Computed values

r²SCAN run on Rb2SiF6 in P63mc finished: hull distance = 0.0 meV/atom, cohesion energy = 4.69 eV/atom, crystallographic density D_x = 3.70 g cm⁻³; vs measured: Rb2SiF6 (Fm-3m): density 3.332 g/cm³
r2SCAN+U+rVV10 run on Rb2CuMnI6 in Cm finished: abs(m_spin) on Cu (SOC) = 0.21 μ_B, abs(m_spin) on Mn (SOC) = 4.41 μ_B, net spin moment μ_S from a spin-orbit calculation = 4.07 μB per formula unit
vdW-DF2 run on MoSe2 in C2/m, biaxial ε_∥ = +2.25%, (100) plane finished: volume = 24.1 A^3/atom
r2SCAN+U run on NaV2Cl6 in C2/m finished: V_zz(Na) = -0.23 ×10²¹ V/m², η_Q(Na) = 0.04, Na quadrupolar coupling constant C_Q (absolute value) = 0.567 MHz, highest zero-field quadrupole resonance frequency of the Na nuclei = 0.284 MHz, V_zz(V) = -3.43 ×10²¹ V/m², η_Q(V) = 0.90
r²SCAN run on MgPdSn2 in Cmcm finished: bare conduction-electron plasma energy E_p = 5.32 eV, minimum Drude plasma frequency over polarization directions = 5.21 eV, energy of the lowest plasmon mode = 13.76 eV, plasmonic figure of merit −ε′/ε″ at 633 nm = 0.36, α_s (opaque sample) = 33 %, luminous transmittance of a 10 nm thick film = 19 %
r²SCAN run on La5Cu3 in P4/mmm finished: C11 = 74.1 GPa, C12 = 29.7 GPa, C13 = 26.8 GPa, C33 = 59.6 GPa, C44 = 22.4 GPa, C66 = 17.6 GPa
r2SCAN+DMFT at 600 K with a fixed double counting run on CoZn in P4/mmm, double counting: fixed, bands: r2scan, kelvin: 600 finished: relative change in ρ at one-tenth of the assumed scattering rate = 40 %, electronic thermal conductivity κ_e in the paramagnetic state at 600 K from DMFT = 31.2 W m⁻¹ K⁻¹
r2SCAN+rVV10 with HSE06 band edges run on SiSe2 in I-42d, Br_Se finished: zero-phonon line energy E_ZPL for capture of a hole by the defect with charge 0 = 1.95 eV, relaxation energy for hole capture in charge state 0 = 0.90 eV, average phonon energy for hole capture in charge state 0 = 20 meV, HR factor S, lower limit (h⁺ capture, charge state 0) = 45.8, classical NMP hole-capture barrier (initial charge state 0) = 0.31 eV, E_em (radiative h⁺ capture, initial charge 0) = 1.05 eV
r²SCAN run on Sc8Ag2Sn in C2/m finished: orbital-resolved DOS at E_F for Sc 3d (eV⁻¹ per Sc atom) = 0.69, orbital-resolved DOS at E_F for Ag 4d (eV⁻¹ per Ag atom) = 0.046, orbital-resolved DOS at E_F for Sn 5s (eV⁻¹ per Sn atom) = 0.011, orbital-resolved DOS at E_F for Sn 5p (eV⁻¹ per Sn atom) = 0.15
HSE06 run on La2Ti2O5S2 in I4/mmm finished: electronic contribution to the dielectric constant = 5.64, refractive index n = 2.37, double refraction = 0.005, normal-incidence reflectance below the band gap = 0.166, α_el = 25.8 Å³ per formula unit
r2SCAN+rVV10 run on alpha-La2S3 finished: volume = 24.9 A^3/atom; vs measured: volume 25.78 Å³/atom (diffraction)
GGA-PBEsol run on Ga6Al2N5As3 in P1, neutral H interstitial, 32-atom cell, from the pure elements (remark: doubtful: it relaxed to a cell whose proportions differ from the given one's by over 8%) finished: formation enthalpy = 0.27 eV
r²SCAN run on RbSrIrH6 in F-43m finished: V_zz(Rb) = 0.00 ×10²¹ V/m², V_zz(Sr) = 0.00 ×10²¹ V/m², V_zz(Ir) = 0.00 ×10²¹ V/m², V_zz(H) = 1.17 ×10²¹ V/m², η_Q(H) = 0.03, H quadrupolar coupling constant C_Q (absolute value) = 0.081 MHz
r2SCAN+rVV10 run on C4H18Cl4MnN8O4 in P21/c finished: hull distance = 44 meV/atom, cohesion energy = 4.08 eV/atom, crystallographic density D_x = 1.84 g cm⁻³
r²SCAN run on Y4Ga3Si in Pmm2 finished: C11 = 143 GPa, C12 = 53.6 GPa, C13 = 34.3 GPa, C22 = 129 GPa, C23 = 44.3 GPa, C33 = 158 GPa
r2SCAN+rVV10 with HSE06 band edges run on Sr3AlSb3 in Cmce, Sb on Al's site finished: unpaired electron number in the q = +2 state = 0.00, unpaired electron number in the q = +1 state = 1, unpaired electron number in the q = 0 state = 0.00, unpaired electron number in the q = -1 state = 1, unpaired electron number in the q = -2 state = 0.00